Compound & Space group & System & Theory & Remark & Result & experimental value \\
\hline
Cs$_{2}$SnGeBr$_{6}$ & #38 & - & HSE06 with spin-orbit coupling & - & uniaxial spin fraction at the CB edge (HSE06) 100 %; CB-edge spin splitting Δ$_{c}$ from HSE06 0.000 meV; conduction-band Δ$_{SO}$ (HSE06+SOC) 0.360 eV; energy gap E$_{g}$ from the HSE06 hybrid functional with spin–orbit interaction 0.63 eV; HSE06 share of the spin texture along one axis near the VBM 58 %; HSE06 spin splitting at the valence band maximum 0.000 meV & Cs2SnGeBr6 (alloy, Pm-3m): band gap = 1.9 eV (diffuse reflectance) \\
Cs$_{2}$CuCrCl$_{6}$ & #225 & - & r2SCAN+U & - & magnetization M 0.00 μB/atom & - \\
Li3MnO4 & Pmn21 & - & r2SCAN+U & - & volumetric mass density 2.81 g/cm^3; decomposition energy ΔE$_{d}$ (compound minus competing phases) 60 meV atom⁻¹ & - \\
SnCdSeS & R-3m & 4 + 4 superlattice & PBEsol & - & volumetric mass density 6.150 g/cm^3; average nearest-neighbor distance 2.813 angstrom; lattice constant a 4.052 angstrom; cell parameter along the c axis 77.98 angstrom; S–neighbour distance averaged over the 6 closest atoms 2.812 angstrom; Se–neighbour distance averaged over the 6 closest atoms 2.888 angstrom & - \\
ZrSiC$_{2}$ & #156 & - & PBEsol & - & G$_{VRH}$ 52.81 GPa; Young's modulus (Voigt–Reuss–Hill average) 143.2 GPa; elastic constant C$_{11}$ 272.4 GPa; elastic constant C$_{12}$ 93.67 GPa; elastic constant C$_{13}$ 132.6 GPa & - \\
GaBAs$_{2}$ & #115 & (001) plane strained biaxially by +1.2% & r2SCAN & - & lattice constant a 3.705 angstrom; cell parameter along the c axis 5.322 angstrom; volumetric mass density 5.236 g/cm^3; average nearest-neighbor distance 2.231 angstrom; smallest first-neighbour distance of gallium 2.396 angstrom; longest center-to-vertex distance in the Ga coordination polyhedron 2.396 angstrom & - \\
Th$_{2}$Ru$_{3}$Ir$_{3}$B$_{4}$ & #65 & (0 2 1) surface & r2SCAN & - & surface energy per unit area 2.15 J/m^2 & - \\
MnAlSi & P4/mmm & - & PBE & - & atomic volume 12.2 Å^3/atom & - \\
dhcp Al & #194 & (0001) plane strained biaxially by +1% & revPBE & - & lowest ω$_{opt}$(Γ) (< 0 if imaginary) 78.43 1/cm & - \\
Ag$_{3}$Pd & #221 & - & EAM (force field) & - & ΔE$_{mix}$ vs. Fm$\bar{3}$m Ag and Fm$\bar{3}$m Pd 60.54 meV atom⁻¹ & - \\
β-cristobalite SiO$_{2}$ & #122 & (001) plane strained biaxially by -3% & r2SCAN & - & atomic volume 14.3 Å^3/atom & unstrained SiO2 (P3221): volume = 12.57 Å³/atom (diffraction) \\
BaHo$_{2}$NiO$_{5}$ & #127 & - & HSE06 & 4f levels left out & computed E$_{gap}$ 4.39 eV & - \\
KFeF$_{3}$ & #123 & - & optB88-vdW & - & magnetization M 0.00 μB/atom & - \\
MnP$_{2}$O$_{6}$ & #162 & - & PBE & - & computed maximum bandgap in the neighbourhood of the Fermi energy 2.443 eV; computed ε(lowest unoccupied) − ε(highest occupied) 2.443 eV & - \\
zinc-blende CdTe & - & at 2 GPa & PBEsol & - & lattice constant a 6.378 angstrom; volumetric mass density 6.144 g/cm^3; average nearest-neighbor distance 2.762 angstrom; smallest first-neighbour distance of cadmium 2.762 angstrom; longest center-to-vertex distance in the Cd coordination polyhedron 2.762 angstrom; relative change in volume ΔV/V$_{0}$ -4.180 % & CdTe (F-43m) at ambient pressure: density = 5.851 g/cm³ (single crystal); CdTe (zincblende (B3), F-43m) at ambient pressure: a = 6.44 Å \\
MnPoBr6 & C2 & - & r2SCAN+U+rVV10 & - & volumetric mass density 4.83 g/cm^3; decomposition energy ΔE$_{d}$ (compound minus competing phases) -11 meV atom⁻¹ & - \\
SrAg$_{3}$In$_{2}$ & #191 & - & r2SCAN & - & volumetric mass density 7.55 g/cm^3; decomposition energy ΔE$_{d}$ (compound minus competing phases) 57 meV atom⁻¹; cohesion energy 2.79 eV/atom; Fermi-level density of states 0.47 per eV per atom & - \\
Cs$_{2}$Sc$_{3}$F$_{11}$ & #47 & - & r2SCAN & - & magnetization M 0.00 μB/atom & - \\
RbOCN & #160 & - & r2SCAN & - & volumetric mass density 2.30 g/cm^3; cohesion energy 5.06 eV/atom & - \\
AgCrSe$_{2}$ & #186 & - & BEEF-vdW & the magnetic order is undecided & largest atom-resolved magnetic moment 2.94 μB; net magnetization 0.39 T; energetic preference for ferromagnetism over the lowest-lying alternative ordering 0.0 meV per magnetic atom & AgCrSe2 (hexagonal delafossite-type, polar R3m): saturation moment per atom = 0.7 μB (single crystal, in a saturating field, pulsed-field magnetization); AgCrSe2 (R3m): ordered moment = 2.53 μB (for Cr, at 1.5 K, by neutron diffraction, on a powder) \\
NaNbNi$_{2}$Sb$_{2}$ & #122 & - & HSE06 & - & computed smallest direct gap 0.98 eV & - \\
ScAlCO & #166 & - & HSE06 & - & computed smallest direct gap 2.43 eV & - \\
Y2AlGe2 & P4/mbm & - & r2SCAN & - & formation energy from the elements -0.80 eV/atom & - \\
Th$_{2}$Ag & #140 & - & r2SCAN & - & atomic volume 28.0 Å^3/atom & volume = 28.06 Å³/atom (diffraction) \\